First-principles data

crystal, space group, case, experiment, functional, result
hcp osmium (Os), -, at 1.5 GPa, "Os (hcp, P63/mmc) at ambient pressure: standard entropy 32.6 J/(mol K) (298 K)", DFT (PBEsol), entropy at 298.15 K 31.55 J/(mol K)
zinc metasilicate ilmenite (ZnSiO3), -, -, ZnSiO3 (phase not stated): standard entropy 21.4 cal/(mol K) (298 K), PET-OMAD-S (machine-learned potential), entropy at 298.15 K 72.45 J/(mol K)
hexagonal SrHgPb, P6_3mc, -, -, "r2SCAN, quasi-harmonic to first order, at constant pressure", constant-pressure heat capacity C_p at room temperature computed with the r2SCAN functional 77.7 J/(mol K)
cubic Pd4Sn7Bi, P-43m, -, -, "PBEsol, quasi-harmonic to first order, at constant pressure, with the electrons' part, if any", molar heat capacity C_p at room temperature using the PBEsol functional 304 J/(mol K)
delta-tungsten carbide (WC), -, -, "linear thermal expansion coefficient 5 10⁻⁶/K (bulk), linear thermal expansion coefficient 5.2 10⁻⁶/K (hexagonal, in the basal plane, 273 to 2673 K), linear thermal expansion coefficient 4.9 10⁻⁶/K (along c), heat capacity 8.53 cal/(mol K) (293 K)", PET-OMAD-S (machine-learned potential), lowest q = 0 optical phonon frequency ν_opt (minus sign if imaginary) 626.9 1/cm; average linear CTE at room temperature 3.686 ppm/K; CTE perpendicular to c at room temperature 3.842 ppm/K; linear expansion coefficient α_∥c at room temperature 3.375 ppm/K; Grüneisen parameter at room temperature 1.435; isobaric heat capacity at room temperature 35.24 J/(mol K)
alpha-gallium oxide (Ga2O3), -, at 12 GPa, "Ga2O3 (R-3c) at ambient pressure: linear thermal expansion coefficient 9.347 10⁻⁶/K (along c, 273 K, constant); Ga2O3 (β, C2/m) at ambient pressure: heat capacity 22 cal/(mol K) (298 K); Ga2O3 (β, monoclinic, C2/m) at ambient pressure: standard entropy 85 J/(mol K)", PET-OMAD-S (machine-learned potential), lowest q = 0 optical phonon frequency ν_opt (minus sign if imaginary) 162.0 1/cm; average linear CTE at room temperature 6.174 ppm/K; Grüneisen parameter at room temperature 1.499; isobaric heat capacity at room temperature 91.45 J/(mol K); entropy at 298.15 K 78.20 J/(mol K)
NaTl3Te4, I422, element: Na, -, "PBEsol, harmonic", "PBEsol first phonon gap edge ratio (upper/lower, 1 if gapless) 1.2; phonon zero-point energy (ZPE) with the PBEsol functional 13.6 meV/atom; vibrational contribution to the entropy at T = 298 K from DFT-PBEsol 438.4 J/(mol K); normalized first moment of the Na partial phonon DOS (PBEsol) 86 1/cm; PBEsol ⟨F⟩ of Na 10 N/m; one-dimensional root mean square displacement of sodium atoms at 0 K (PBEsol) 0.0965 Å"
orthorhombic CsFeZrF7, Cmcm, element: Fe, -, "PET-OMat, harmonic (on a structure that the potential relaxed and DFT didn't)", "first phononic band gap edge ratio from a machine-learned interatomic potential (upper/lower, 1 when there is no gap) 1.04; MLIP zero-point energy E_ZPE 43.0 meV/atom; S_vib (298 K, MLIP) 300 J/(mol K); MLIP harmonic C_V(298 K) 219 J/(mol K); Fe-projected average phonon frequency ⟨ω⟩ (ML potential) 176 1/cm; rms displacement of Fe along one axis at 298 K from a machine-learned potential 0.101 Å"
tetragonal ordered Hf0.5Zr0.5NiSn, P-4m2, -, -, PET-OMAD-S (machine-learned potential), average linear CTE at room temperature 8.687 ppm/K; Grüneisen parameter at room temperature 1.553; isobaric heat capacity at room temperature 71.49 J/(mol K); entropy at 298.15 K 98.22 J/(mol K)
trigonal CuScSe2, P3m1, temperature: 300, -, "PET-MAD, anharmonic (SCPH), at 300 K, on a structure that the potential relaxed and DFT didn't", MLIP-based SCPH volume V at room temperature 21.18 Å³ per atom; vibrational entropy at room temperature from SCPH with a machine-learning potential 143.2 J/(mol K)
trigonal GaBNP, P3m1, -, -, PET-OMAD-S (machine-learned potential), lowest q = 0 optical phonon frequency ν_opt (minus sign if imaginary) 150.7 1/cm; average linear CTE at room temperature 4.068 ppm/K; CTE perpendicular to c at room temperature 4.063 ppm/K; linear expansion coefficient α_∥c at room temperature 4.078 ppm/K; Grüneisen parameter at room temperature 0.820; isobaric heat capacity at room temperature 66.92 J/(mol K)
tetragonal ordered CuAl0.5Ga0.5Se2, I-4, -, -, PET-OMAD-S (machine-learned potential), average linear CTE at room temperature 7.217 ppm/K; Grüneisen parameter at room temperature 0.819; isobaric heat capacity at room temperature 93.80 J/(mol K); entropy at 298.15 K 142.28 J/(mol K)
cubic Cs2NaBiF6, Fm-3m, -, -, "a learned potential, harmonic, on a structure that the potential relaxed and DFT didn't", "first phononic band gap edge ratio from a machine-learned interatomic potential (upper/lower, 1 when there is no gap) 1.12; MLIP zero-point energy E_ZPE 29.7 meV/atom; S_vib (298 K, MLIP) 383 J/(mol K)"
zinc-blende InP, F-43m, at 2 GPa, "InP (F-43m) at ambient pressure: Grüneisen parameter 0.6 (high-temperature value, thermal expansion), standard entropy 14.28 cal/(mol K) (298 K); InP (cubic, F-43m) at ambient pressure: linear thermal expansion coefficient 4.5 10⁻⁶/K; InP (zincblende, F-43m) at ambient pressure: heat capacity 47 J/(mol K)", PET-OMAD-S (machine-learned potential), average linear CTE at room temperature 3.046 ppm/K; Grüneisen parameter at room temperature 0.448; isobaric heat capacity at room temperature 44.92 J/(mol K); entropy at 298.15 K 63.84 J/(mol K)
Ru2IrNi, P-6m2, -, -, DFT (PBEsol), lowest q = 0 optical phonon frequency ν_opt (minus sign if imaginary) 128.9 1/cm; average linear CTE at room temperature 6.877 ppm/K; CTE perpendicular to c at room temperature 6.276 ppm/K; linear expansion coefficient α_∥c at room temperature 8.078 ppm/K; Grüneisen parameter at room temperature 2.153; isobaric heat capacity at room temperature 97.44 J/(mol K)
hexagonal Sc7Zr3Si6, P-62m, -, -, "PET-MAD, harmonic, at constant volume, on a structure that the potential relaxed and DFT didn't", MLIP harmonic C_V(298 K) 365 J/(mol K)
cubic Mg4Ag3AuSb4, P-43m, -, -, DFT (PBEsol), average linear CTE at room temperature 15.62 ppm/K; Grüneisen parameter at room temperature 1.844; isobaric heat capacity at room temperature 296.6 J/(mol K); entropy at 298.15 K 473.0 J/(mol K)
SrCaZnN2, Cmcm, -, -, PET-OMAD-S (machine-learned potential), average linear CTE at room temperature 14.13 ppm/K; Grüneisen parameter at room temperature 1.512; isobaric heat capacity at room temperature 109.05 J/(mol K); entropy at 298.15 K 134.55 J/(mol K)
tetragonal LiTlHgTe2, I-4m2, element: Tl, -, "PBEsol, harmonic", "PBEsol first phonon gap edge ratio (upper/lower, 1 if gapless) 1.14; phonon zero-point energy (ZPE) with the PBEsol functional 18.9 meV/atom; vibrational contribution to the entropy at T = 298 K from DFT-PBEsol 265.0 J/(mol K); constant-volume heat capacity at 298 K (PBEsol, harmonic approximation) 120.5 J/(mol K); normalized first moment of the Tl partial phonon DOS (PBEsol) 25 1/cm"
rhombohedral lanthanum oxyfluoride (LaOF), R-3m, -, -, "PBEsol, harmonic, at constant volume", "constant-volume heat capacity at 298 K (PBEsol, harmonic approximation) 65.1 J/(mol K)"
tetragonal ordered W0.5Mo0.5Si2, P4/mmm, -, -, PET-OMAD-S (machine-learned potential), lowest q = 0 optical phonon frequency ν_opt (minus sign if imaginary) 150.2 1/cm; average linear CTE at room temperature 7.170 ppm/K; CTE perpendicular to c at room temperature 7.354 ppm/K; linear expansion coefficient α_∥c at room temperature 6.801 ppm/K; Grüneisen parameter at room temperature 1.666; isobaric heat capacity at room temperature 64.95 J/(mol K)
monoclinic K2NbO3(OH), Pc, -, -, "r2SCAN, harmonic, at constant volume", lattice specific heat at 298 K in the harmonic approximation (r2SCAN) 153.6 J/(mol K)
Heusler ScCu2In, Fm-3m, -, -, DFT (PBEsol), lowest q = 0 optical phonon frequency ν_opt (minus sign if imaginary) 123.5 1/cm; average linear CTE at room temperature 14.79 ppm/K; Grüneisen parameter at room temperature 1.946; isobaric heat capacity at room temperature 98.68 J/(mol K); entropy at 298.15 K 146.32 J/(mol K)
rock-salt magnesium sulfide (MgS), Fm-3m, -, "linear thermal expansion coefficient 14.6 10⁻⁶/K (cubic), heat capacity 45.6 J/(mol K) (298.15 K, evaluated compilation), standard entropy 50.33 J/(mol K) (298.15 K)", PET-OMAD-S (machine-learned potential), average linear CTE at room temperature 19.39 ppm/K; Grüneisen parameter at room temperature 1.939; isobaric heat capacity at room temperature 46.64 J/(mol K); entropy at 298.15 K 50.78 J/(mol K)
tetragonal MgCo2B2, I4/mmm, -, -, "r2SCAN, harmonic", "r2SCAN ratio of the top to the bottom of the first phonon gap (1 if gapless) 1.31; vibrational zero-point energy at the r²SCAN level 69.1 meV/atom; lattice vibrational entropy (r2SCAN, T = 298 K) 81.0 J/(mol K)"
tetragonal Ga2AlAs2Sb, I-4m2, -, -, DFT (PBEsol), lowest q = 0 optical phonon frequency ν_opt (minus sign if imaginary) 54.75 1/cm; average linear CTE at room temperature 5.439 ppm/K; Grüneisen parameter at room temperature 0.663; isobaric heat capacity at room temperature 139.08 J/(mol K); entropy at 298.15 K 200.10 J/(mol K)
2H-LiNbS2, -, -, -, "PET-OMAD, quasi-harmonic to first order, at constant pressure (on a structure that the potential relaxed and DFT didn't)", heat capacity at constant pressure at 300 K by a learned potential 87.6 J/(mol K)
orthorhombic TmZn2, Imma, -, -, "r2SCAN, quasi-harmonic to first order, at constant pressure, with the electrons' part, if any", constant-pressure heat capacity C_p at room temperature computed with the r2SCAN functional 75.0 J/(mol K)
orthorhombic CsCuZn2Se3, Ama2, element: Cs, -, "a learned potential, harmonic, at constant volume, on a structure that the potential relaxed and DFT didn't", MLIP harmonic C_V(298 K) 168.0 J/(mol K)
zinc-blende boron phosphide (BP), F-43m, -, heat capacity 29.6 J/(mol K) (cubic), "PBEsol, quasi-harmonic to first order, at constant pressure", molar heat capacity C_p at room temperature using the PBEsol functional 29.6 J/(mol K)
BaCd2, Imma, temperature: 100, -, "self-consistent phonons (a learned potential corrected by r2SCAN, on DFT's structure as the potential relaxed it when warm)", "lattice vibrational entropy at T = 100 K (SCPH, ML force field corrected to r2SCAN) 80.1 J/(mol K); lowest temperature of dynamical stability from SCPH with an r2SCAN-corrected MLIP 0.0 K"
hexagonal Mn2Ge, P-62m, -, -, "a learned potential, harmonic, at constant volume, on a structure that the potential relaxed and DFT didn't", MLIP harmonic C_V(298 K) 69.3 J/(mol K)